{"compound": "Yb₂Te₄O₁₁", "space_group": "#15", "method": "r2SCAN", "magnitude of the spin contribution to the ytterbium magnetic moment in the presence of SOC [μB]": 0.86, "net spin magnetic moment including spin–orbit interaction [μB per formula unit]": 1.83}
{"compound": "CaHgP₂O₇", "space_group": "#2", "method": "r2SCAN shifted to the HSE06 gap", "n(589 nm) at 49° from c": 1.76, "n(589 nm) at 42° from c": 1.79, "refractive index n at 8° from [010] (λ = 589 nm)": 1.80}
{"compound": "Li4UO5", "space_group": "I4/m", "system": "Ta on U's site", "method": "r2SCAN with HSE06 band edges", "ε(-/0) − Ev [eV]": 1.17, "Ec − ε(-/0) [eV]": 2.86}
{"compound": "BaFeO₃", "space_group": "#221", "system": "-1.5% biaxial strain in the (001) plane", "method": "BEEF-vdW", "net magnetization [μB per atom]": 0.71, "observed": "unstrained BaFeO3 (cubic perovskite, Pm-3m): saturation moment per atom 0.7 μB (powder, in a saturating field, magnetisation)"}
{"compound": "ordered LiTa₀.₇₅Nb₀.₂₅O₃", "space_group": "#146", "method": "HSE06", "net magnetization [μB per atom]": 0.00}
{"compound": "LaY₂PuO₈", "space_group": "#65", "method": "r2SCAN", "magnitude of the spin contribution to the plutonium magnetic moment in the presence of SOC [μB]": 1.08}
{"compound": "ordered Sr₀.₅Ca₀.₅O", "space_group": "#141", "method": "PBEsol", "remark": "without LO-TO splitting", "highest optical phonon frequency at Γ [cm-1]": 348}
{"compound": "BaSrZnAs₂", "space_group": "#36", "system": "valence-band holes", "method": "HSE06 with spin–orbit coupling", "Seebeck coefficient at 900 K and a carrier concentration of 1e+18 cm⁻³ [uV/K]": 605, "Seebeck coefficient at 900 K and a carrier concentration of 1e+19 cm⁻³ [uV/K]": 418, "Seebeck coefficient at 900 K and a carrier concentration of 1e+20 cm⁻³ [uV/K]": 234, "Seebeck coefficient at 900 K and a carrier concentration of 1e+21 cm⁻³ [uV/K]": 92}
{"compound": "Na₃Tl₃SnI₈", "space_group": "#166", "method": "r2SCAN+rVV10", "Vzz(Na) [×10²¹ V/m²]": 0.058, "ηQ(Na)": 0.08, "Na quadrupolar coupling constant CQ (absolute value) [MHz]": 0.147, "max. NQR freq. (Na) [MHz]": 0.073, "Vzz(Tl) [×10²¹ V/m²]": -3.79, "ηQ(Tl)": 0.25}
{"compound": "La3Rh2Al9", "space_group": "Immm", "method": "r2SCAN", "La 5d partial density of states at the Fermi level per eV per La atom": 0.60, "La 4f partial density of states at the Fermi level per eV per La atom": 0.059, "Rh 4d partial density of states at the Fermi level per eV per Rh atom": 0.49, "Al 3p partial density of states at the Fermi level per eV per Al atom": 0.25}
{"compound": "Sr₂PdAl₃", "space_group": "#194", "method": "r2SCAN", "NN Al–Al separation [Å]": 2.74, "first-neighbor distance r(Pd–Al) [Å]": 2.75, "first-neighbor distance r(Sr–Al) [Å]": 3.30}
{"compound": "La₂MgCoAl", "space_group": "#123", "method": "r2SCAN", "theoretical electronic band gap [eV]": 0.00}
{"compound": "Hg2Zn3CdS2Se4", "space_group": "P1", "method": "HSE06", "theoretical electronic band gap [eV]": 1.34}
{"compound": "Ca(001) on TiN(110) (rock salt structure)", "method": "r2SCAN+rVV10", "reversible work per unit area to separate the interface into two free surfaces [J m⁻²]": 2.51, "effective work of adhesion min(W_sep, 2γ_metal) [J m⁻²]": 1.10, "wetting angle θ [deg]": 0, "metal–substrate distance [Å]": 1.88}
{"compound": "Na₂GeBr₂Cl₂", "space_group": "#65", "system": "+1% uniaxial strain along [010]", "method": "rev-vdW-DF2", "V/N [Å³ per atom]": 26.8}
{"compound": "rock-salt CdSe", "method": "r2SCAN", "remark": "doubtful: the gap is so narrow that the bands may be crossed or inverted", "theoretical electronic band gap [eV]": 0.03, "observed": "CdSe (phase not stated): band gap 1.74 eV (direct, approximate)"}
{"compound": "La₂Cu₃Ga₂", "space_group": "#12", "method": "r2SCAN", "Drude plasma frequency [eV]": 3.27, "r.m.s. Fermi speed [×10⁵ m/s]": 3.35, "interconnect figure of merit ρλ [×10⁻¹⁶ Ω m²]": 17.3, "lowest free-carrier plasma energy [eV]": 2.42, "largest intraband plasma frequency [eV]": 3.95, "product of resistivity and electron mean free path along the most favourable axis [×10⁻¹⁶ Ω m²]": 13.3}
{"compound": "Mg₂B", "space_group": "#164", "method": "PBEsol", "V/N [Å³ per atom]": 15.8}
{"compound": "Sr₆Bi₂SbI₃", "space_group": "#12", "method": "r2SCAN+rVV10", "formation energy relative to the convex hull [meV per atom]": 13, "cohesive energy Ec [eV atom⁻¹]": 3.50, "ρ [g/cm³]": 5.01, "formation energy E_f calculated with spin–orbit coupling (SOC) [eV atom⁻¹]": -1.490}
{"compound": "TiCu₄ZnAl₂", "space_group": "#141", "method": "r2SCAN", "electronic DOS at the Fermi energy [per eV per atom]": 0.19}
{"compound": "NbNi₁₄Zn", "space_group": "#123", "system": "neutral Va_Ni (site 2 of 5), 32-atom cell, from the pure elements", "method": "r2SCAN", "E_form [eV]": 1.18}
{"compound": "Sc₂Rh₅InB₂", "space_group": "#127", "method": "r2SCAN", "In quadrupolar coupling constant CQ (absolute value) [MHz]": 151, "max. NQR freq. (In) [MHz]": 25.2, "Vzz(B) [×10²¹ V/m²]": -0.43, "ηQ(B)": 0.94, "B quadrupolar coupling constant CQ (absolute value) [MHz]": 0.423, "max. NQR freq. (B) [MHz]": 0.240}
{"compound": "BaSrMg", "space_group": "#62", "method": "r2SCAN", "resistivity × MFP, worst axis [×10⁻¹⁶ Ω m²]": 44.6, "charge-current spin polarization Pj [%]": -4}
{"compound": "ScCuOS", "space_group": "#129", "method": "r2SCAN", "hole effective mass mh* harmonically averaged over directions [m_e]": 0.848, "G_VRH [GPa]": 28.98, "Hill-averaged Young's modulus [GPa]": 79.89, "elastic modulus C11 [GPa]": 220.4, "elastic modulus C12 [GPa]": 71.66}
{"compound": "LiTi₂C", "space_group": "#160", "method": "r2SCAN", "lowest ω_opt(Γ) (< 0 if imaginary) [cm-1]": 121.6}
{"compound": "LaPtCu₄", "space_group": "#216", "method": "r2SCAN", "unit-cell parameter a [Å]": 7.159}
{"compound": "HfNi5", "space_group": "Cmmm", "method": "SevenNet-0 (machine-learned potential)", "remark": "without LO-TO splitting", "highest optical phonon frequency at Γ [cm-1]": 252}
{"compound": "SrCaNBr", "space_group": "#164", "method": "r2SCAN", "lowest ω_opt(Γ) (< 0 if imaginary) [cm-1]": 52.30, "mean clamped-ion dielectric constant": 4.565, "directionally averaged long-wavelength refractive index": 2.137, "birefringence (ne − no)": -0.038}
{"compound": "K₃Ge(OH)S₃·H₂O", "space_group": "#2", "method": "r2SCAN+rVV10", "incompressibility [GPa]": 23}
{"compound": "Ti6BSb2", "space_group": "P-62m", "method": "r2SCAN", "shear modulus [GPa]": 79.6, "Young's modulus of elasticity [GPa]": 199, "Poisson's ratio": 0.25, "ρ [g/cm³]": 6.00, "bulk modulus [GPa]": 130, "elastic anisotropy (universal index)": 0.15}
{"compound": "InCr₄S₈", "space_group": "#216", "method": "r2SCAN", "magnetic moment at the Cr site [μB]": 2.68}
{"compound": "CdCN₂(01-12)/cubic CdSe(100)", "method": "r2SCAN+rVV10 with HSE06 band edges", "VBO (CdCN₂ − CdSe) [eV]": -0.419, "CBO (CdCN₂ − CdSe) [eV]": 1.79}